Calculated properties

r2SCAN+rVV10 gives triclinic MoW$_{3}$S$_{4}$Se$_{4}$ (space group P1) an atomic volume of 19.4 Å³/atom.
r2SCAN gives orthorhombic Sc$_{4}$CS (space group Imma) an atomic volume of 19.4 Å³/atom.
r2SCAN predicts that cubic Cu$_{4}$AgSn (space group F-43m) has an atomic volume of 14.2 Å³/atom.
r2SCAN+rVV10 gives C12H18N2O3S (space group P-1) an atomic volume of 8.8 Å³/atom.
r2SCAN gives tetragonal distrontium iridium tetroxide (Sr$_{2}$IrO$_{4}$) (space group I4/mmm) an atomic volume of 13.8 Å³/atom. Experimentally, Sr2IrO4 (I41/acd) has a volume of 13.89 Å³/atom (diffraction).
r2SCAN predicts that orthorhombic ScMgB$_{4}$ (space group Immm) has an atomic volume of 9.8 Å³/atom.
r2SCAN+D3(BJ) gives rhombohedral Al$_{5}$N$_{4}$ (space group R-3m) an atomic volume of 9.0 Å³/atom.
PBEsol predicts that tetragonal barium manganese arsenide (BaMn$_{2}$As$_{2}$) (space group I4/mmm) has an atomic volume of 20.9 Å³/atom.
r2SCAN gives tetragonal Hf$_{4}$VIn$_{3}$ (space group P4/mmm) an atomic volume of 20.8 Å³/atom.
r2SCAN predicts that hexagonal CaHg$_{2}$ (space group P6/mmm) has an atomic volume of 25.2 Å³/atom.
r2SCAN gives monoclinic BiAlS$_{2}$ (space group C2/c) an atomic volume of 22.0 Å³/atom.
r2SCAN predicts that monoclinic La$_{3}$Ni$_{4}$Ga$_{7}$ (space group C2/m) has an atomic volume of 18.2 Å³/atom.